HSE06+BSE gives tetragonal Rb2SnH5F [#107] (+2.25% strain along the [100] axis, no transverse cell relaxation) a binding energy of the lowest direct exciton of 0.947 eV. r²SCAN predicts that hexagonal Y3CuSnSe7 [#173] has a formation energy of -1.49 eV/atom. PBE0 gives GeSc2S2Te2 [Imm2] (-0.75% uniaxial strain along [010]) a calculated smallest direct gap of 1.417 eV. In experiments on FeF3 (R-3c), the density is 3.52 g/cm³ (293 K). r²SCAN+U predicts that hexagonal iron trifluoride [#194] has a density of 3.25 g/cm³ and an energy above competing phases of 152 meV/atom. HSE06, as a correction to r²SCAN+rVV10 gives the (0001) surface plane of trigonal CaBi2O6 [#162] a surface ionisation energy by HSE06 of 7.27 eV and a surface electron affinity by HSE06 at the most stable face of 4.61 eV. Experimentally, CaTe (Fm-3m) has a volume of 31.93 Å³/atom (diffraction). r²SCAN predicts that NaCl-type calcium telluride has a volume of 32.5 Å³/atom. r²SCAN predicts that tetragonal La5Rh15B4 [#123] has a states at the Fermi level per eV per atom of its element (La 5d) of 0.20, a states at the Fermi level per eV per atom of its element (La 4f) of 0.021, a states at the Fermi level per eV per atom of its element (Rh 4d) of 1.02 and a states at the Fermi level per eV per atom of its element (B 2p) of 0.13. r²SCAN predicts that orthorhombic BaCa3Ge2 [#26] has a bulk over shear modulus of 1.79, a longitudinal sound speed of 4.07 km/s, a transverse sound speed of 2.30 km/s, a mean sound speed of 2.56 km/s, a Debye temperature of 243 K and a minimum lattice thermal conductivity of 0.49 W/(m K). r²SCAN gives hexagonal Sr2Mg6Al3 [#189] a wavelength (dip in reflectance) of 580 nm and a reflectance (dip in reflectance) of 55 %. r²SCAN predicts that orthorhombic LiScPu2O8 [#65] has an energy above hull of 66 meV/atom, a cohesive energy of 5.73 eV/atom, a density of 7.33 g/cm³ and a formation energy with spin-orbit coupling of -2.907 eV/atom. a dielectric-dependent hybrid+SOC predicts that the YAlxLu1−xO3 (x = 0.5)/KTaO3 heterojunction, (001) orientation, at the in-plane lattice constant of PbTiO3 has a calculated first layer's gap of 7.040 eV and a calculated second layer's gap of 3.826 eV. r²SCAN gives orthorhombic NaV3(PO4)3 [#46] an energy above hull of 0.0 meV/atom, a cohesive energy of 5.67 eV/atom and a density of 3.42 g/cm³. r²SCAN predicts that orthorhombic Mg14VSn [#38] has a mean Bader basin volume (Mg) of 15.7 Å³, a mean Bader basin volume (V) of 51.3 Å³ and a mean Bader basin volume (Sn) of 48.2 Å³. r²SCAN predicts that tetragonal Na2YAcF8 [#119] has an electrons per atom (filled shells, F 2p) of 5.6 and a band centre from the valence band top (filled shells, F 2p) of -1.20 eV. HSE06 with r²SCAN's spin-orbit shift gives GeH on GaTe a calculated lower sheet's gap of 2.11 eV and a calculated upper sheet's gap of 1.95 eV. r²SCAN+SOC predicts that electrons in the conduction band of vacancy-ordered double perovskite rubidium hexabromostannate [#225] has a highest power factor over relaxation time (300 K) of 2.3 ×10¹⁰ W/(m K² s), a highest power factor over relaxation time (600 K) of 6.4 ×10¹⁰ W/(m K² s) and a highest power factor over relaxation time (900 K) of 11 ×10¹⁰ W/(m K² s).